Computed values

Cs2Se4TlV (space group I-42m) (under uniaxial strain of -2.25% in the [110] direction) was studied in HSE06 hybrid DFT, where its lowest optical phonon at the zone centre (negative if imaginary) equals 29.30 cm⁻¹.
Within DFT (PBEsol), rutile-type ZrO2 (space group P42/mnm) (+2% biaxial strain in the (001) plane) is found to have a lowest optical phonon at the zone centre (negative if imaginary) of 121.4 cm⁻¹, a mean lattice thermal conductivity at 300 K of 13.98 W/(m K), a lattice thermal conductivity across the c axis at 300 K of 11.47 W/(m K), a lattice thermal conductivity along the c axis at 300 K of 18.99 W/(m K) and a mean lattice thermal conductivity at 300 K with a single isotope of each element of 14.15 W/(m K). Measurements on unstrained ZrO2 (phase not stated) find a thermal conductivity of 2 W/(m K) (ceramic, stabilised) and a thermal conductivity of 0.0209 W/(cm K).
Within SevenNet-l3i5 (machine-learned potential), K3AuO2 (space group Ibam) (on the lattice of K3AgO2) is found to have a lowest optical phonon at the zone centre (negative if imaginary) of 19.66 cm⁻¹.
Within PET-OMat-S (machine-learned potential), Ba3Cu2Si4 (space group C2/m) is found to have a lowest optical phonon at the zone centre (negative if imaginary) of 65.24 cm⁻¹.
Within r2SCAN+D3(BJ)-ATM, SrCaO2 (space group I41/amd) (+3% uniaxial strain along [110], other dimensions held) is found to have a lowest optical phonon at the zone centre (negative if imaginary) of 136.3 cm⁻¹, a mean electronic relative permittivity of 3.519 and a long-wavelength refractive index (mean over directions) of 1.876.
Within MACE-MPA-0 (machine-learned potential), AcCuTeO6 (space group P312) (+1.2% shear strain between [11-20] and [0001]) is found to have a lowest optical phonon at the zone centre (negative if imaginary) of 89.60 cm⁻¹.
Within DFT (PBEsol), As6Ga7P (space group I-4m2) (constrained to the Ga7PSb6 lattice) is found to have a lowest optical phonon at the zone centre (negative if imaginary) of 41.84 cm⁻¹.
CaLa2Pd2 (space group P4/mbm) was studied in PET-OMAD-S (machine-learned potential), where its lowest optical phonon at the zone centre (negative if imaginary) equals 53.64 cm⁻¹.
Within MACE-MPA-0 (machine-learned potential), GaNi6Zr (space group P4/mmm) is found to have a lowest optical phonon at the zone centre (negative if imaginary) of 112.8 cm⁻¹.
Within HSE06 hybrid DFT, GaB2 (space group P6/mmm) (on the lattice of AlB2) is found to have a lowest optical phonon at the zone centre (negative if imaginary) of 188.4 cm⁻¹.
LaSbScTe (space group R3m) was studied in DFT (PBEsol), where its lowest optical phonon at the zone centre (negative if imaginary) equals 114.2 cm⁻¹, its resistivity from phonons at 300 K (in the basal plane) equals 23.08 μΩ cm, its resistivity from phonons at 300 K (along c) equals 19.96 μΩ cm, its electron-phonon coupling constant λ equals 0.236 and its electrons' mean free path at 300 K equals 9.131 nm.
Within r2SCAN meta-GGA, Fe2Co (space group P-3m1) (-1.5% biaxial strain in the (0001) plane) is found to have a lowest optical phonon at the zone centre (negative if imaginary) of 222.2 cm⁻¹.
KSbTe2 (space group R-3m) was studied in r2SCAN meta-GGA, where its lowest optical phonon at the zone centre (negative if imaginary) equals 58.64 cm⁻¹.
Within HSE06+D3, antimony trifluoride (space group Cmcm) is found to have a lowest optical phonon at the zone centre (negative if imaginary) of -170.7 cm⁻¹.
VBiO5 (space group C2/c) was studied in HSE06 hybrid DFT, where its lowest optical phonon at the zone centre (negative if imaginary) equals 35.23 cm⁻¹.
Within GFN1-xTB (tight binding), NiCu8 (space group I4/mmm) is found to have a lowest optical phonon at the zone centre (negative if imaginary) of 86.11 cm⁻¹.
Within r2SCAN meta-GGA, Zr3RuZn2 (space group P4/mmm) is found to have a lowest optical phonon at the zone centre (negative if imaginary) of 85.03 cm⁻¹.
Hf3NZr (space group Pm-3m) was studied in r2SCAN meta-GGA, where its lowest optical phonon at the zone centre (negative if imaginary) equals 112.3 cm⁻¹, its electron-phonon coupling constant λ equals 0.458 and its electrons' mean free path at 300 K equals 4.241 nm.
AsLu2O2SbZn2 (space group P4mm) was studied in PET-MAD-S 1.6 (machine-learned potential), where its lowest optical phonon at the zone centre (negative if imaginary) equals 42.15 cm⁻¹, its mean lattice thermal conductivity at 300 K equals 2.411 W/(m K), its lattice thermal conductivity across the c axis at 300 K equals 3.182 W/(m K), its lattice thermal conductivity along the c axis at 300 K equals 0.869 W/(m K) and its mean lattice thermal conductivity at 300 K with a single isotope of each element equals 2.418 W/(m K).
LuCu4In (space group F-43m) was studied in PET-OMat-S (machine-learned potential), where its lowest optical phonon at the zone centre (negative if imaginary) equals 107.3 cm⁻¹.
Within DFT (PBEsol), GaAl3P2Bi2 (space group R3m) (+1.5% biaxial strain in the (0001) plane, other dimensions held) is found to have a lowest optical phonon at the zone centre (negative if imaginary) of 27.93 cm⁻¹.
GeHf2S4Se2 (space group Cm) was studied in HSE06+D3(BJ), where its lowest optical phonon at the zone centre (negative if imaginary) equals 55.94 cm⁻¹.
antiperovskite Sr3SnO (space group Pm-3m) was studied in DFT (PBEsol), where its lowest optical phonon at the zone centre (negative if imaginary) equals 83.76 cm⁻¹.
Within DFT (PBEsol), MoNb3 (space group Cmcm) is found to have a lowest optical phonon at the zone centre (negative if imaginary) of 151.9 cm⁻¹, an electron-phonon coupling constant λ of 0.825 and an electrons' mean free path at 300 K of 4.932 nm. In experiments on MoNb3 (alloy, Im-3m), the electron–phonon coupling constant is 0.573 (by McMillan's formula, McMillan formula).
BiCrF6 (space group R-3) was studied in HSE06 hybrid DFT (remark: doubtful: it relaxed to a cell whose proportions differ from the given one's by over 8%), where its lowest optical phonon at the zone centre (negative if imaginary) equals 71.11 cm⁻¹.
Al8AuPt3 (space group Pm-3m) was studied in r2SCAN meta-GGA, where its lowest optical phonon at the zone centre (negative if imaginary) equals 101.0 cm⁻¹.
β-zinc molybdate ((100) biaxial strain, ε = -4.5%) was studied in HSE06 hybrid DFT, where its lowest optical phonon at the zone centre (negative if imaginary) equals 99.96 cm⁻¹.
Zn2GaBiO6 (space group R3) was studied in DFT (PBEsol), where its lowest optical phonon at the zone centre (negative if imaginary) equals 106.6 cm⁻¹.
LiZnAs (space group P63mc) was studied in DFT (PBEsol), where its lowest optical phonon at the zone centre (negative if imaginary) equals 86.36 cm⁻¹.
Within r2SCAN meta-GGA, L12 FeNi3 ((001) biaxial strain, ε = +2.4%) is found to have a lowest optical phonon at the zone centre (negative if imaginary) of 185.9 cm⁻¹.
Within DFT-LDA, SnPb3Se3Te (space group R3m) is found to have a lowest optical phonon at the zone centre (negative if imaginary) of 33.53 cm⁻¹.
Within BEEF-vdW, Hg2Br3I (space group Cm) (at 2 GPa) is found to have a lowest optical phonon at the zone centre (negative if imaginary) of 15.69 cm⁻¹.